Calculated properties

## K3Ce3MgSe8 (R-3m)
HSE06 results
calculated band gap: 1.37 eV

## tetragonal KMgAs (P4/nmm)
HSE06 results
calculated band gap: 2.03 eV

## TlY3O6 (R-3)
HSE06 results
calculated band gap: 3.68 eV

## 1T-SnSe2
HSE06 results
calculated band gap: 1.45 eV
lab value: optical gap = 1.21 eV (300 K, piezoreflectance)

## pyrite-type PbO2 (Pa-3), +1% biaxial strain in the (001) plane
WC results
calculated band gap: 0.00 eV
lab value: unstrained PbO2 (β, P42/mnm): optical gap = 1.7 eV

## monoclinic Sn2SBrCl (P2/c)
HSE06 results
calculated band gap: 1.42 eV

## monoclinic Na2AgUCl8 (P2/m)
HSE06 results
calculated band gap: 1.72 eV

## hexagonal CsBaCO3F (P-6m2)
HSE06 results
calculated band gap: 5.90 eV

## rhombohedral TlAu2BiCl6 (R-3)
HSE06 results
remark: doubtful: it relaxed to a cell whose proportions differ from the given one's by over 8%
calculated band gap: 3.39 eV

## rhombohedral LiCeTeSe (R3m)
r²SCAN+rVV10 results
calculated band gap: 0.87 eV

## 2H-MoSe2 (P6_3/mmc), on the r2SCAN+rVV10 structure
LC-ωPBE results
calculated band gap: 5.38 eV
lab value: band gap = 1.1 eV (layer-type)

## Bi2Fe4O9 (Pbam)
HSE06+D3 results
remark: D3 may have made this false
calculated band gap: 3.57 eV
lab value: optical gap = 2.13 eV (mullite-type, powder, direct transition, calcined above 873 K, diffuse reflectance)

## trigonal AcCuZnP2 (P3m1)
HSE06 results
calculated band gap: 0.60 eV

## orthorhombic LaTiO3 (Pnma)
r²SCANh results
calculated band gap: 1.25 eV
lab value: band gap = 0.2 eV (orthorhombic perovskite, Mott gap)

## orthorhombic Pd3Te2 (Cmcm)
r2SCAN results
calculated band gap: 0.00 eV

## CdSn2O2I2 (C2/m)
MS2 results
calculated band gap: 1.64 eV

## Zr0.267Hf0.733S3 (P2_1/m), configurationally random alloy
HSE06 results
calculated band gap: 1.96 eV

## hexagonal Ti3Mo3Ge2Si (P-62m), +1% uniaxial strain along [0001]
r2SCAN results
calculated band gap: 0.00 eV

## monoclinic CaPb2SnCl8 (P2/m)
HSE06 results
calculated band gap: 3.72 eV

## monoclinic C2H7MnO8P (P2_1/c)
HSE06 results
calculated band gap: 5.45 eV

## tetragonal CsK2CdI5 (I4/mcm)
HSE06 results
calculated band gap: 3.50 eV

## trigonal CdZrF6 (P-31c), -1% biaxial strain in the (0001) plane
TM results
calculated band gap: 5.95 eV

## YTiAl (P4/nmm)
r2SCAN results
calculated band gap: 0.00 eV

## tetragonal HfTiSn2 (P4/mmm), on the lattice of HfTiAl2
HSE06 results
calculated band gap: 0.00 eV

## BeHgZn2Te4 (I-4)
HSE06 results
calculated band gap: 1.91 eV

## defect chalcopyrite ZnGa2S4 (I-4)
evGW0 results
calculated band gap: 4.17 eV

## cubic VRuAs (F-43m)
HSE12s results
calculated band gap: 1.18 eV

## cubic MnTeS (F-43m)
HSE06 results
calculated band gap: 0.37 eV

## Zn3MoN4 (Pmn21)
r²SCAN+D4 results
calculated band gap: 2.46 eV

## tetragonal Ti3RuZn2 (P4/mmm), +2% uniaxial strain along [001]
r2SCAN results
calculated band gap: 0.00 eV

## trigonal Al3NPAs (P3m1), +1% uniaxial strain along [1-100]
r²SCAN+D4 results
calculated band gap: 0.00 eV

## RaCuO2 (Cmcm)
HSE06 results
calculated band gap: 2.80 eV